DFT results

We ran PBEsol on LiCoSe2 [R-3m] and found that its atomic volume is 16.4 Å³/atom.
We ran optB86b-vdW on YTiO3 [P63/mmc] and found that its atomic volume is 12.7 Å³/atom. Experiment gives YTiO3 (Pnma) a volume of 11.55 Å³/atom (293 K, diffraction).
When Hf5Zr4C [P63/mmc] is calculated with r2SCAN, the atomic volume is 21.1 Å³/atom.
We ran PBEsol on AlB2-type YB2 [P6/mmm] and found that its atomic volume is 11.8 Å³/atom. Experimentally, YB2 (P6/mmm) has a volume of 12.12 Å³/atom (diffraction).
When HoMgIn [P-62m] is calculated with r2SCAN, the atomic volume is 24.9 Å³/atom.
We ran r2SCAN+rVV10 on Ba3P2Se8 [C2/c] and found that its atomic volume is 29.3 Å³/atom.
When ordered In0.5Ga0.5P [R-3m] is calculated with r2SCAN, the atomic volume is 18.7 Å³/atom.
We ran PBEsol on antifluorite Rb2Te [Fm-3m] and found that its atomic volume is 50.1 Å³/atom.
When Al3In [Pm-3m] is calculated with PET-OMAD-S (machine-learned potential), the atomic volume is 18.6 Å³/atom.
When hexagonal Li3P [P63/mmc] (+1% biaxial strain in the (11-20) plane) is calculated with r2SCAN, the atomic volume is 15.1 Å³/atom. When unstrained Li3P (P63/mmc) is measured, the volume is 14.63 Å³/atom (167 K, diffraction).
When chalcopyrite AgGaS2 [I-42d] is calculated with PBEsol, the atomic volume is 20.9 Å³/atom. Experiment gives it a volume of 21.30 Å³/atom (diffraction).
When TlYSe2 [I4/mcm] is calculated with PBEsol, the atomic volume is 27.6 Å³/atom.
We ran LDA on NiAs-type magnesium monosulfide [P63/mmc] and found that its atomic volume is 17.2 Å³/atom. As measured, MgS (Fm-3m) has a volume of 17.61 Å³/atom (diffraction).
We ran r2SCAN+rVV10 on Ra3BiBO3 [R3m] and found that its atomic volume is 26.6 Å³/atom.
When Mn3CoRh2As3 [Amm2] is calculated with r2SCAN, the atomic volume is 14.4 Å³/atom.
When SrCo2As2 [I4/mmm] is calculated with r2SCAN, the atomic volume is 18.2 Å³/atom.
When Pb2HgTe3 [P-3m1] is calculated with WC, the atomic volume is 31.5 Å³/atom.
When Ba8Rh7 [Pm-3m] is calculated with r2SCAN, the atomic volume is 28.2 Å³/atom.
We ran r2SCAN on Os2SiB2 [I4/mmm] and found that its atomic volume is 10.6 Å³/atom.
When yttrium monotelluride [P-6m2] is calculated with PBE, the atomic volume is 29.6 Å³/atom. In the lab, YTe (Fm-3m) shows a volume of 28.30 Å³/atom (diffraction).
When HoOsGa3 [Pm-3m] is calculated with r2SCAN, the atomic volume is 17.2 Å³/atom.
When α-molybdenum diboride [P6/mmm] is calculated with PBEsol, the atomic volume is 8.6 Å³/atom. Experimentally, it has a volume of 8.14 Å³/atom (diffraction).
When W3Ag [Pm-3m] is calculated with PET-MAD-S 1.6 (machine-learned potential), the atomic volume is 15.7 Å³/atom.
We ran r2SCAN+U+rVV10 on manganous bromide [C2/m] and found that its atomic volume is 26.6 Å³/atom.